First-principles data

With HSE06, we obtain for ordered MgS0.6Se0.2Te0.2 [Imm2, No. 44] a theoretical E_g of 2.53 eV.
Calculations on K2AgAuS2 [C2/m, No. 12] with HSE06 yield a theoretical E_g of 3.06 eV.
With HSE06, we obtain for Zr2Pd2AlSb [I-42d, No. 122] a theoretical E_g of 0.81 eV.
With HSE06, we obtain for Ca3Mg2Cu2P4 [P-3m1, No. 164] a theoretical E_g of 0.96 eV.
With r2SCAN, we obtain for Y2Ir4GaSn3 [P-4m2, No. 115] a theoretical E_g of 0.00 eV.
Calculations on UIrSi2 [Immm, No. 71] with r2SCAN yield a theoretical E_g of 0.00 eV.
Calculations on CaLaPTe [R3m, No. 160] with HSE06 yield a theoretical E_g of 1.37 eV.
With HSE06, we obtain for ordered Mg0.4Cd0.2Zn0.4O [R3m, No. 160] a theoretical E_g of 2.18 eV.
Calculations on B19 TiPt (ε_biax = +1% in the (001) plane) with HSE06 yield a theoretical E_g of 0.00 eV.
With HSE06, we obtain for the (100) face of CsRbOsO4 [I-4, No. 82] (d_slab = 16.6 Å) a theoretical E_g of 2.29 eV.
Calculations on BaYbIr2N2 [P-4m2, No. 115] with r2SCAN yield a theoretical E_g of 0.00 eV.
With r2SCAN, we obtain for BaRuV2O8 [P-3, No. 147] a theoretical E_g of 0.44 eV.
Calculations on CsFeScSe3 [Cmcm, No. 63] with HSE06 yield a theoretical E_g of 1.77 eV.
Calculations on rutile (titania) (non-spin-polarized) with r2SCAN yield a theoretical E_g of 2.21 eV. As measured, TiO2 (rutile, P42/mnm) has a band gap of 3.05 eV.
Calculations on TiMoMgC [P6_3mc, No. 186] (at the lattice parameters of TiMoInC) with LDA yield a theoretical E_g of 0.00 eV.
Calculations on MgReN3 [Ama2, No. 40] with HSE06 yield a theoretical E_g of 2.60 eV.